Computed values

[G₀W₀@r2SCAN+U] calcite-type FeBO3 (space group R-3c), on the r2SCAN+U structure: computed least direct gap = 4.26 eV
[hybrid DFT (HSE06)] C₁₅H₁₂AgN₃O₃S (space group No. 2): computed least direct gap = 3.41 eV, computed band gap with spin-orbit coupling = 3.36 eV
[G₀W₀@PBE] LaPO4 (space group P21/c), on the r2SCAN structure: computed least direct gap = 8.81 eV; vs observed: optical gap = 8.0 eV (host exciton creation energy near 10 K)
[hybrid DFT (HSE06)] C₁₁H₁₅ClN₄ (space group No. 4): computed least direct gap = 5.42 eV, computed band gap with spin-orbit coupling = 5.40 eV
[hybrid DFT (HSE06)] RbAl₃GeSb₂ (space group No. 15): computed least direct gap = 0.48 eV, density = 4.00 g/cm³
[HSEsol] rock-salt cadmium oxide: computed least direct gap = 2.41 eV; vs observed: smallest direct gap = 2.28 eV
[DFT (r2SCAN)] Na₂Ga₂SiS₆ (space group No. 43): computed least direct gap = 3.40 eV; vs observed: band gap = 3.93 eV (orthorhombic)
[DFT (r2SCAN)] lithium tantalate (space group No. 198): computed least direct gap = 4.24 eV, computed band gap with spin-orbit coupling = 4.03 eV; vs observed: LiTaO3 (R3c): smallest direct gap = 4.9 eV (298 K), band gap = 4.53 eV (powder, diffuse reflectance)
[hybrid DFT (HSE06)] BaMnAsF (space group No. 129): computed least direct gap = 1.86 eV, computed band gap with spin-orbit coupling = 1.82 eV
[DFT (r2SCAN)] CdInO(AsO₄) (space group No. 15): computed least direct gap = 2.03 eV
[hybrid DFT (HSE06)] C₂₆H₁₆F₈P₂ (space group No. 2): computed least direct gap = 4.14 eV, computed band gap with spin-orbit coupling = 4.05 eV
[r2SCAN+rVV10] InNbF₈ (space group No. 18): computed least direct gap = 5.97 eV
[hybrid DFT (HSE06)] KCuZrS₃ (space group No. 63): computed least direct gap = 1.51 eV, computed band gap with spin-orbit coupling = 1.47 eV; vs observed: optical gap = 1.4 eV (at an unstated temperature, by diffuse reflectance, on a powder), band gap = 1.4 eV (powder, diffuse reflectance)
[hybrid DFT (HSE06)] C₁₈H₂₀O₄ (space group No. 2): computed least direct gap = 4.90 eV, computed band gap with spin-orbit coupling = 4.82 eV
[r2SCAN+U] MoO3 (space group P63cm): computed least direct gap = 2.42 eV; vs observed: MoO3 (orthorhombic alpha-MoO3, Pnma): smallest direct gap = 3.2 eV (nanostructure, diffuse reflectance spectroscopy)
[hybrid DFT (HSE06)] MgSb₂F₈ (space group No. 12): computed least direct gap = 5.34 eV, computed band gap with spin-orbit coupling = 5.28 eV, computed least direct gap with spin-orbit coupling = 5.28 eV
[vdW-DF3-opt2] KSi₂P₃ (space group No. 15): computed least direct gap = 1.10 eV
[r2SCANh] LiNbO₂F₂ (space group No. 4): computed least direct gap = 4.58 eV, computed band gap with spin-orbit coupling = 4.53 eV, density = 4.16 g/cm³, energy above competing phases = 46 meV/atom
[hybrid DFT (HSE06)] V₆O₇F₅ (space group No. 5): computed least direct gap = 0.94 eV
[DFT (r2SCAN)] Ba3P3N7 (space group P2/c): computed least direct gap = 3.31 eV
[DFT (r2SCAN)] pseudobrookite Sc₂TiO₅: computed least direct gap = 3.73 eV
[vdW-DF3-opt2] Pb7Bi4Se13 (space group C2/m): computed least direct gap = 0.49 eV; vs observed: band gap = 0.29 eV (monoclinic)
[r2SCAN+rVV10] CsRb₂Au₃P₂ (space group No. 166): computed least direct gap = 1.47 eV, computed band gap with spin-orbit coupling = 1.36 eV
[hybrid DFT (HSE06)] Si₃O₅S (space group No. 12): computed least direct gap = 5.73 eV
[hybrid DFT (HSE06)] Ba3Sc2O5Br2 (space group I4/mmm): computed least direct gap = 5.47 eV, computed band gap with spin-orbit coupling = 5.23 eV
[B3LYP] perovskite neodymium scandate (remark: 4f levels left out): computed least direct gap = 6.37 eV; vs observed: NdScO3 (Pnma): band gap = 5.52 eV (film, ellipsometry)
[DFT-LDA] pyrite-type platinum diarsenide: computed least direct gap = 1.00 eV
[hybrid DFT (HSE06)] Rb₂Zn₂Se₂S (space group No. 12): computed least direct gap = 2.79 eV, computed band gap with spin-orbit coupling = 2.77 eV
[r2SCAN+rVV10] MgGa₂Br₈ (space group No. 12): computed least direct gap = 3.50 eV
[hybrid DFT (HSE06)] Ca₅Sn₃S₁₁ (space group No. 2): computed least direct gap = 3.05 eV, computed band gap with spin-orbit coupling = 3.05 eV, computed least direct gap with spin-orbit coupling = 3.05 eV
[hybrid DFT (HSE06)] KH₂At (space group No. 11): computed least direct gap = 4.53 eV, computed band gap with spin-orbit coupling = 3.69 eV, computed least direct gap with spin-orbit coupling = 3.70 eV
[hybrid DFT (HSE06)] potassium hydrogen cyanamide (space group No. 19): computed least direct gap = 5.34 eV, computed band gap with spin-orbit coupling = 5.34 eV